Simulation summary

| compound | symmetry | case | method | remark | result | measured |
|---|---|---|---|---|---|---|
| delafossite ScCuO₂ | R-3m | temperature: 300, grain: 20 | r²SCAN+U | - | κL along c at 300 K (r2SCAN+U, phonon BTE) 31.55 W/mK | - |
| LaTiO2N | P1 | - | r2SCAN | - | electron DOS effective mass 2.3 m0; effective density of states for electrons at T = 300 K 8.5e+19 cm^-3; energy separation to the next conduction band 0.35 eV; hole effective mass mp* 0.72 m0; mh* (DOS) 1.4 m0; NV (300 K) 4.3e+19 cm^-3 | - |
| Cu₄Mo | I4/mmm | - | r2SCAN | - | avg. Bader vol. (Mo) 14.6 Å³; avg. Bader vol. (Cu) 11.7 Å³ | - |
| PdZrAs₂ | P4/nmm | - | r2SCAN | - | wavelength at the reflectance minimum 520 nm; reflectance at the local minimum of the reflection spectrum 54 % | - |
| MgSiAsP | Cc | - | r2SCAN | - | effective e33 along the optimum direction 0.21 C/m²; largest longitudinal piezoelectric charge coefficient 2.4 pC/N; maximum shear piezoelectric response d_shear 6.3 pC/N; abs(dh) 0.1 pC/N; piezoelectric voltage constant g33 maximized over crystal orientation 25.6 mV m/N; max. thickness-mode k² 0.3 % | - |
| PdBaAsO₆ | P312 | - | r2SCAN | metallic, and in good metals electrons carry most of the heat | bulk modulus divided by modulus of rigidity 2.92; longitudinal speed of sound 5.40 km/s; sound velocity vT (shear mode) 2.62 km/s; average speed of sound 2.94 km/s; T_Debye 360 K; κph,min 1.0 W/mK | - |
| Sc6MnSb2 | P-62m | - | r2SCAN | - | interband part of Im ε(ω) at a photon energy of 0.5 eV 24; interband part of Im ε(ω) at a photon energy of 0.75 eV 25; interband part of Im ε(ω) at a photon energy of 1 eV 33; interband part of Im ε(ω) at a photon energy of 1.25 eV 32; interband part of Im ε(ω) at a photon energy of 1.5 eV 20; interband part of Im ε(ω) at a photon energy of 2 eV 14 | - |
| Fe₃Mn | I4/mmm | - | r2SCAN | - | magnetic polarization J 2.71 T; spin polarization at EF -62 % | - |
| 68.1Al₂O₃·27.6HfO₂·4.3Ta₂O₅ glass | - | - | r²SCAN+rVV10 | a learned potential made the glass | harmonic specific heat at 500 K 0.652 J/(g K); harmonic specific heat at 600 K 0.684 J/(g K) | - |
| PdRhCaGe₂ | I-4m2 | - | r2SCAN | - | Vzz at the Pd nucleus 1.87 ×10²¹ V/m²; (Vxx − Vyy)/Vzz at the Pd site 0.00; Pd NQCC (absolute value) 29.8 MHz; highest-frequency Pd NQR line 8.94 MHz; Vzz at the Ge nucleus -3.76 ×10²¹ V/m²; (Vxx − Vyy)/Vzz at the Ge site 0.85 | - |
| Ba2Pt4Ga3Sb | C222 | neutral Sb-on-Pt antisite (site 1 of 3), 30-atom cell, from the pure elements | rMS-RPBEl | doubtful: it includes the strain energy of another functional's geometry | formation enthalpy 0.7 eV | - |
| F-43m SiGe(110) on Pnma Sb2Se3(101) | - | - | r²SCAN+rVV10 with HSE06 band edges | - | barrier height for holes going from SiGe to Sb₂Se₃ 0.67 eV; barrier height for electrons going from Sb₂Se₃ to SiGe 0.34 eV | - |
| NbGe₂ | I4/mmm | non-spin-polarized | r2SCAN | - | bulk elastic modulus 151 GPa | - |
| rhombohedral Ga₂O₃(10-11) with a SrPd₅(10-10) overlayer | - | - | r²SCAN+rVV10 | - | shortest interatomic distance across the interface 2.18 Å; interface dipole potential -2.36 eV | - |
| Al₂Mg₂S₃Te₂ | P-3m1 | - | MACE-MPA-0+D3(BJ) (machine-learned potential) | - | lowest Γ-point phonon frequency excluding acoustic modes (imaginary reported as negative) 31.84 cm⁻¹ | - |
| Ga₉Pt₂Dy₃ | Immm | - | r2SCAN | - | bulk elastic modulus 101 GPa | - |
| Ca3SnSi2O9 | P21/c | - | HSE06 | - | ion-clamped dielectric constant 2.95; index of refraction 1.72; birefringence 0.012; sub-bandgap reflectance 0.070; electronic polarizability 18.1 Å³ per formula unit | - |
| ordered Cd₀.₅Zn₀.₅S | Pmc2₁ | N incorporated on the S sublattice (NS), 2b lattice site, (x, y, z) = (0.5, 0.35, 0.85), growth limit where this defect forms most easily | r²SCAN with HSE06 band edges | - | E_f(q = +3, EF = E_VBM) 3.08 eV; E_f(q = +2, EF = E_VBM) 2.93 eV; E_f(q = 0, EF = E_VBM) 3.06 eV; E_f(q = -1, EF = E_VBM) 3.77 eV | - |
| cubic BiAuCa | - | isolated S impurity | r²SCAN+rVV10 | it replaces Au | enthalpy of solution at saturation 2.32 eV; misfit volume ΔV 10.5 Å³ per solute atom | - |
| RbAg₂C₂O₆ | P-1 | - | r2SCAN | - | formation energy from the elements -1.1 eV atom⁻¹ | - |
| In₇P₅As₂ | I-4m2 | (100) in-plane biaxial strain of +4.5% | PET-OMAD-S (machine-learned potential) | - | E_strain 37.19 meV/atom; ⟨σ∥⟩ (tension positive) 4.798 GPa | - |
| OsHf | Pm-3m | - | r²SCAN+SOC | The undoped crystal's own electrons and holes change the coefficient by 10 μV/K or more up to 10²¹ per cm³ at 300 K, up to 10²¹ at 600 K and up to 10²¹ at 900 K, and the second set's often at heavier doping and lower temperature too. Those values hang on the overlap, and on giving electrons and holes the same relaxation time. HSE06 gives these bands no gap | undoped conductivity σ divided by scattering time τ at 300 K 270 ×10¹⁸ per Ω m s; undoped conductivity σ divided by scattering time τ at 600 K 280 ×10¹⁸ per Ω m s; undoped conductivity σ divided by scattering time τ at 900 K 280 ×10¹⁸ per Ω m s | - |
| Ga₂CaBa₂As₄ | C2/m | - | HSE06+SOC | - | largest principal value of the undoped σ/τ tensor at 300 K 0.00028 ×10¹⁸ per Ω m s; largest principal value of the undoped σ/τ tensor at 600 K 0.14 ×10¹⁸ per Ω m s; largest principal value of the undoped σ/τ tensor at 900 K 1.4 ×10¹⁸ per Ω m s; electrical conductivity divided by relaxation time (undoped, second-best conducting axis, 300 K) 0.00014 ×10¹⁸ per Ω m s; electrical conductivity divided by relaxation time (undoped, second-best conducting axis, 600 K) 0.057 ×10¹⁸ per Ω m s; electrical conductivity divided by relaxation time (undoped, second-best conducting axis, 900 K) 0.50 ×10¹⁸ per Ω m s | - |
| ZrSi₂O₆ | C2/c | Zr on the Si site (ZrSi), under the most favorable growth conditions for the defect | r²SCAN with HSE06 band edges | - | E_f(q = +1, EF = E_VBM) 0.83 eV; E_f(q = 0, EF = E_VBM) 2.03 eV; E_f(q = -1, EF = E_VBM) 8.20 eV; E_f(q = -2, EF = E_VBM) 14.99 eV | - |
| InLiCs₂Cl₆ | P-3m1 | - | PBEsol | without LO-TO splitting | highest-frequency Γ mode without LO–TO splitting 341 cm⁻¹ | InLiCs2Cl6 (R-3m): highest zone-centre phonon = 321 cm⁻¹ (powder, Raman) |
| BaVWO6 | C2 | - | r²SCAN+U | - | hole mass along an axis tilted 20° from [10−1] 5.9 m0; hole mass along an axis tilted 14° from [101] 23 m0; b-axis hole effective mass 24 m0 | - |
| Cu₆LaP₂ | P4/mmm | - | r2SCAN | - | formation energy from the elements -0.4 eV atom⁻¹ | - |
| Pt2Te3 | R-3m | - | r2SCAN | - | ħω_ph at 50% of cumulative ρ(77 K) 9.7 meV | - |
| Sr2Cu2HfS5 | C2/m | at 300 K | r2SCAN | - | lattice thermal conductivity 1.7 W/mK; lattice thermal conductivity κl in the absence of isotopic disorder 1.8 W/mK; lattice thermal conductivity at a grain size of 100 nm 1.4 W/mK; phonon thermal diffusivity Dph 0.93 mm²/s; constant-volume heat capacity 1.87 MJ/(m³ K); heat-capacity-weighted anharmonic linewidth-to-frequency ratio in percent 4.3 | - |
| KHgUCl6 | P-31c | - | r²SCAN+rVV10 | - | unsigned on-site spin magnetic moment (U, w/ SOC) 1.05 μ_B | - |
| MgBaTe₂ | Pnma | - | r²SCAN+rVV10 | - | Mg NQCC (absolute value) 5.26 MHz; highest-frequency Mg NQR line 1.44 MHz | - |
| V₂BiYO₈ | I-4m2 | - | r2SCAN | - | minimum vanadium–oxygen bond distance d_min 1.71 Å; minimum yttrium–oxygen bond distance d_min 2.33 Å; minimum bismuth–oxygen bond distance d_min 2.36 Å | - |